{"compound": "Ti3Mn3GeSi2", "space_group": "P-62m", "method": "r²SCAN", "ε_2 at 0.5 eV excluding the intraband (Drude) term": 36, "ε_2 at 0.75 eV excluding the intraband (Drude) term": 37, "ε_2 at 1 eV excluding the intraband (Drude) term": 28, "ε_2 at 1.25 eV excluding the intraband (Drude) term": 26, "ε_2 at 1.5 eV excluding the intraband (Drude) term": 26, "ε_2 at 2 eV excluding the intraband (Drude) term": 24}
{"compound": "cochromite (CoCr2O4)", "method": "r2SCAN0", "net spin moment [μ_B/atom]": 0.43, "experiment": "saturation moment per atom 0.01143 μB (normal cubic spinel, single crystal, magnetometry)"}
{"compound": "CdIn3AsTe4", "space_group": "P1", "method": "r2SCAN+rVV10", "enthalpy of formation [eV/atom]": -0.44}
{"compound": "TlBiHgTe3", "space_group": "Cmcm", "method": "r2SCAN+rVV10", "EFG V_zz (Tl) [×10²¹ V/m²]": -2.56, "EFG V_zz (Bi) [×10²¹ V/m²]": 19.2, "EFG asymmetry (Bi)": 0.16, "magnitude of the Bi quadrupole coupling constant [MHz]": 195, "highest Bi NQR frequency [MHz]": 32.5}
{"compound": "F-43m AlSb(100) on Cmce P(010)", "method": "r2SCAN+rVV10", "interfacial work of separation [J/m2]": 0.394, "shortest nearest-neighbor distance across the interface [Å]": 2.62, "interfacial dipole shift [eV]": 0.629}
{"compound": "AlBAs2", "space_group": "R3m", "system": "external pressure of 20 GPa", "method": "CHGNet 0.3.0 (machine-learned potential)", "remark": "doubtful: it relaxed to a cell whose proportions differ from the given one's by over 8%", "frequency of the lowest Γ-point optical mode (negative values denote imaginary frequencies) [cm⁻¹]": -51.70}
{"compound": "hexagonal molybdenum disulfide (0001)/vanadium pentoxide (001) heterointerface", "method": "r2SCAN+rVV10 with HSE06 band edges", "valence band offset of MoS2 with respect to V2O5 [eV]": 2.53, "conduction band offset of MoS2 with respect to V2O5 [eV]": 1.15}
{"compound": "K4Sc3PaTe8", "space_group": "R-3m", "method": "r2SCAN+rVV10", "magnitude of the Pa spin magnetic moment with spin-orbit coupling [μ_B]": 1.12, "net spin moment with SOC [μB per formula unit]": 0.08}